DFT results

1. orthorhombic cesium potassium bromide CsK<sub>2</sub>Br<sub>3</sub> (space group Immm, orthorhombic): DFT (PBEsol) lowest zone-center optical phonon frequency (negative if imaginary) 41.78 cm-1, relative permittivity ε<sub>r</sub> (electronic contribution, averaged over directions) 2.637, directionally averaged long-wavelength refractive index 1.624
2. rhombohedral thallium cerium indium chloride TlCeIn<sub>2</sub>Cl<sub>6</sub> (space group R3, rhombohedral): hybrid DFT (HSE06) magnitude of the largest Ce magnetic moment within atomic spheres 0.98 μB
3. rhombohedral Y-Mg-Bi compound Y<sub>4</sub>Mg<sub>3</sub>Bi (space group R-3m, rhombohedral): DFT (r2SCAN) real part of the dielectric function at 633 nm -5.7, imaginary relative permittivity (2nk) at 633 nm 17
4. trigonal HfTi<sub>2</sub>S<sub>2</sub>Se<sub>4</sub> (space group P3m1, trigonal), in the unit cell of HfSn<sub>2</sub>S<sub>2</sub>Se<sub>4</sub>: rVV10 lowest zone-center optical phonon frequency (negative if imaginary) -59.93 cm-1
5. SrAg9Sn2 (space group R-3m): DFT (r2SCAN) absorption cross section per unit volume of a small sphere in water from 400 to 700 nm 22 μm²/μm³, absorption cross section per unit volume of a small sphere in water from 700 to 1350 nm 2.8 μm²/μm³
6. trigonal Ga<sub>4</sub>NP<sub>2</sub>Sb (space group P3m1, trigonal), -1% strain applied along the [1-100] axis: MACE-MPA-0 (machine-learned potential) atomic volume 20 Å^3/atom
7. rhombohedral lead tin sulfide Pb<sub>3</sub>SnS<sub>4</sub> (space group R-3m, rhombohedral), (0001) biaxial strain, ε = +2.4%: DFT (PBEsol) atomic volume 26 Å^3/atom
8. orthorhombic Ca<sub>2</sub>PdPtAu<sub>2</sub>Al<sub>4</sub> (space group Amm2, orthorhombic): r²SCAN+SOC calculated VBM–CBM gap 0.0 eV
9. rhombohedral V-Mn compound V<sub>3</sub>Mn (space group R-3m, rhombohedral), j: 1.0, double counting: fixed, bands: pbesol, kelvin: 600: PBEsol+DMFT at 600 K with J = 1 eV and a fixed double counting share of the density of states projected onto magnetic ions at the poorer gap edge in dynamical mean-field theory (0 if there is no gap or a wide band sets it) 0.00 %
10. orthorhombic beryllium manganese oxide BeMnO<sub>2</sub> (space group Pna2<sub>1</sub>, orthorhombic), double counting: following, bands: pbesol, kelvin: 600: PBEsol+DMFT at 600 K with no U on the anions share of the density of states projected onto magnetic ions at the poorer gap edge in dynamical mean-field theory (0 if there is no gap or a wide band sets it) 0.00 %
11. La2FeS4 (space group C2/m): r²SCAN+rVV10 maximum local magnetic moment 3.25 μB, J<sub>s</sub> 0.00 T, energy of the lowest non-ferromagnetic order relative to the ferromagnetic state -42 meV per magnetic atom
12. rhombohedral hafnium niobium nitride HfNbN<sub>2</sub> (space group R-3m, rhombohedral): DFT (r2SCAN) magnetic moment 0.0 μ_B/atom
13. NaYbS2 (space group R-3m): PBE+D3 (remark: in its own antiferromagnetic order) magnetic moment 0.0 μ_B/atom; vs experiment: saturation moment per atom = 0.4 μB (in a saturating field, in the basal plane, high-field magnetization)
14. Ca2CoPtO6 (space group P-1): r²SCAN+U largest magnetic moment from the spin density integrated over an atomic sphere 2.89 μB
15. HfNiCuAl (space group P-3m1): MGGAC DOS within ~0.4 eV of E<sub>F</sub> 0.432 states/eV per atom
16. tetragonal samarium indium germanide Sm<sub>2</sub>InGe<sub>2</sub> (space group P4/mbm, tetragonal): DFT (r2SCAN) compression modulus 71 GPa
17. tetragonal Au-Hf-In compound Au<sub>2</sub>HfIn (space group P4/mmm, tetragonal): DFT (r2SCAN) position of the reflectivity dip 450 nm, R at the reflectance dip 51 %
18. triclinic C<sub>30</sub>H<sub>22</sub>N<sub>2</sub> (space group P-1, triclinic): r²SCAN+rVV10 C–H nearest-neighbor distance 1.08 angstrom, C–N nearest-neighbor distance 1.38 angstrom, shortest C–C distance 1.39 angstrom
19. Bi<sub>2</sub>O<sub>2</sub>Se(101) with a CoSi<sub>2</sub>(111) overlayer: r²SCAN+rVV10 (remark: this method failed a lab check: work of separation) work of interfacial separation 0.941 J/m2
20. monoclinic Sn<sub>5</sub>SeS<sub>4</sub> (space group C2/m, monoclinic), hole carriers: HSE06 + spin-orbit coupling Seebeck coefficient S at T = 600 K and doping concentration 1e+18 cm⁻³ -16 μV/K, Seebeck coefficient S at T = 600 K and doping concentration 1e+19 cm⁻³ 64 μV/K, Seebeck coefficient S at T = 600 K and doping concentration 1e+20 cm⁻³ 120 μV/K, Seebeck coefficient S at T = 600 K and doping concentration 1e+21 cm⁻³ 52 μV/K
21. tetragonal La-Au-Zn compound La<sub>3</sub>AuZn<sub>2</sub> (space group P4/mmm, tetragonal): DFT (r2SCAN) absorption cross section per unit volume of a small sphere in water from 400 to 700 nm 23 μm²/μm³, absorption cross section per unit volume of a small sphere in water from 700 to 1350 nm 5.2 μm²/μm³
22. monoclinic Ba-In-Ga compound BaInGa (space group C2/m, monoclinic): DFT (r2SCAN) heat of formation -0.6 eV/atom
23. monoclinic lanthanum aluminum oxide La<sub>4</sub>Al<sub>2</sub>O<sub>9</sub> (space group P2<sub>1</sub>/c, monoclinic), at T = 600 K: DFT (r2SCAN) lattice component of thermal conductivity (κ<sub>l</sub>) 1.4 W/(m K), lattice thermal conductivity without isotope scattering 1.4 W/(m K), lattice thermal conductivity at a grain size of 100 nm 1.3 W/(m K), lattice contribution to the thermal diffusivity 0.59 mm²/s, volumetric specific heat at constant volume 2.43 MJ/(m³ K), heat-capacity-weighted relative anharmonic linewidth (% of phonon frequency) 7.0
24. AgScMo2O8 (space group P-3m1), electrons: HSE06 + spin-orbit coupling maximum S²σ/τ at 300 K 23 ×10¹⁰ W/(m K² s), maximum S²σ/τ at 600 K 42 ×10¹⁰ W/(m K² s), maximum S²σ/τ at 900 K 47 ×10¹⁰ W/(m K² s)